Calculated properties

Crystal  Space group  System  experiment  Theory  Remark  Result
Nb4GaTe4Se4  F-43m  -  -  r²SCAN+rVV10  -  computed band gap 0.30 eV
Sn3Au2PdCa3  P-62m  -  -  r²SCAN  -  absorption of a small sphere in water (400 to 700 nm) 20 μm²/μm³; absorption of a small sphere in water (700 to 1350 nm) 5.4 μm²/μm³
melt-quenched amorphous 73.9Ga2O3·26.1SiO2  -  -  -  r²SCAN+rVV10  a learned potential made the glass; this method failed its lab check; its conductivities tend to be low  Allen-Feldman thermal conductivity at 300 K 0.843 W/(m K); thermal diffusivity at 300 K 0.341 mm²/s
ZnCdSeS  R3m  -  -  r²SCAN + spin-orbit coupling  The undoped crystal's own electrons and holes change the coefficient by 10 μV/K or more up to 10¹⁸ per cm³ at 900 K, and the second set's often at heavier doping and lower temperature too. Those values hang on the gap, and on giving electrons and holes the same relaxation time. r2SCAN usually makes a gap too narrow. HSE06 gives these bands a gap of 1.49 eV  undoped Seebeck coefficient with scattering by density of states (600 K) -839 μV/K; undoped Seebeck coefficient with scattering by density of states (900 K) -566 μV/K
SbSO  I4/mmm  under uniaxial strain of -2% in the [110] direction  -  HSE06  -  lowest optical phonon at the zone centre (negative if imaginary) -101.9 cm⁻¹
C32H30Si2  P-1  -  volume = 10.18 Å³/atom (145 K, diffraction)  r²SCAN+rVV10  -  volume 9.7 Å³/atom
CsRb2Bi  Fm-3m  -  -  HSE12s  -  lowest optical phonon at the zone centre (negative if imaginary) 36.41 cm⁻¹
Rh2LaCaAs2  Imm2  -  -  r²SCAN  -  colour CIELAB (L*) 78; colour CIELAB (a*) -2; colour CIELAB (b*) 7; colour CIELAB (C*) 8
Nb2NiO6  P321  -  -  r²SCAN+U  -  mean phonon frequency (Ni) 226 cm-1; mean phonon frequency (Nb) 242 cm-1; mean phonon frequency (O) 444 cm-1
NiV2H6  C2/m  -  -  r²SCAN  -  volume 6.3 Å³/atom
NbSiAs  P4/nmm  -  -  r²SCAN  -  energy of formation -0.65 eV/atom
TiN(001) on ZnTiO3(0001) (ilmenite structure)  -  -  -  r²SCAN+rVV10  -  spacing 2.08 Å
TiPuPbO6  P-31c  -  -  r²SCAN  -  sizes of spin moments (with spin-orbit coupling, Pu) 1.87 μB; net spin moment (with spin-orbit coupling) 1.82 μB per formula unit
ordered MgTe0.75Se0.25  P-4m2  -  -  r²SCAN+rVV10  -  rms displacement at 298 K (Mg, c) 0.138 Å; rms displacement at 298 K (Mg, perpendicular to c) 0.135 Å; rms displacement at 298 K (Te, c) 0.128 Å; rms displacement at 298 K (Te, perpendicular to c) 0.126 Å; rms displacement at 298 K (Se, c) 0.128 Å; rms displacement at 298 K (Se, perpendicular to c) 0.117 Å
GaCdSbS(11-20) surface  R3m  outermost layer GaCdSbS, subsurface GaCdSbS  -  r²SCAN+rVV10  -  outer atoms move out from slab middle (Cd) -0.58 Å; outer atoms move out from slab middle (Ga) -0.46 Å; outer atoms move out from slab middle (Sb) 0.42 Å; outer atoms move out from slab middle (S) -0.08 Å
ThV2O7·2H2O  P-1  -  -  r²SCAN  -  computed least direct gap 3.58 eV; computed band gap with spin-orbit coupling 3.55 eV
FrRa2Nb3O10  P4/mmm  -  -  r²SCAN  -  distance to the next valence band 0.00 eV
1L-GeSe/1L-SnS2  -  -  -  r²SCAN+rVV10 with HSE06 band edges  unreliable, as it has next to no gap  electron barrier from the lower sheet into the upper 1.298 eV
LaAsO4  I41/a  -  -  G0W0 from r²SCAN  -  computed band gap by G0W0 7.77 eV
Sr7ZrB6O18  R-3  O self-interstitial  -  HSE06  further charges may be stable  transition level above valence band (0/-1) 2.37 eV; transition level below conduction band (0/-1) 3.50 eV; transition level above valence band (-1/-2) 2.52 eV; transition level below conduction band (-1/-2) 3.35 eV
ZnMnTi2O6  R3  (10-14) surface  -  r²SCAN+U  -  surface energy 0.97 J/m2
In4NPBi2  P3m1  -  -  r²SCAN  doubtful: this method may have relaxed the cell to another structure than the given one  density of states within about 0.2 eV of the Fermi level 0.256 states/eV per atom
RuFe2LaSr2O9  P-3m1  -  -  r²SCAN  -  volume 11.9 Å³/atom
Sn2ZrS2Se4  C2/m  -  -  PET-OMAD-S+D3(BJ) (machine-learned potential)  -  volume 22.8 Å³/atom
Ga5Rh5Sb  P3m1  -  -  r²SCAN+rVV10  -  computed band gap 0.00 eV
Ca3Cu4Sn4  C2/m  -  -  r²SCAN  -  nearest neighbours (Cu–Sn) 2.53 Å; nearest neighbours (Ca–Cu) 3.06 Å
La4N2Se2S  C2/m  -  -  r²SCAN  -  rms displacement along one axis at 0 K (La) 0.036 Å; rms displacement along one axis at 0 K (N) 0.059 Å; rms displacement along one axis at 0 K (Se) 0.047 Å; rms displacement along one axis at 0 K (S) 0.052 Å
ZnAu4In3  P4/mmm  -  -  HSE06  -  computed band gap 0.00 eV
Ir3Mn  Pmmn  -  -  r²SCAN  -  nearest neighbours (Mn–Ir) 2.67 Å
FeMnSi4  P4/mmm  -  -  r²SCAN  -  mean Bader basin volume (Mn) 10.6 Å³; mean Bader basin volume (Fe) 11.4 Å³; mean Bader basin volume (Si) 13.3 Å³
Rb2Pd3S4  Fddd  -  -  r²SCAN  -  shear modulus 10.8 GPa; Young's modulus 28.6 GPa; Poisson ratio 0.32; density 4.57 g/cm³; hydrostatic bulk modulus 22.9 GPa; universal anisotropy index 0.91
NbTiN2  P4/mmm  -  -  r²SCAN  -  width of the clear window above the lowest plasmon 0.00 eV; width of the hyperbolic range of photon energy 0.00 eV; chroma C* 12; lightness L* 94; redness a* -2; yellowness b* 12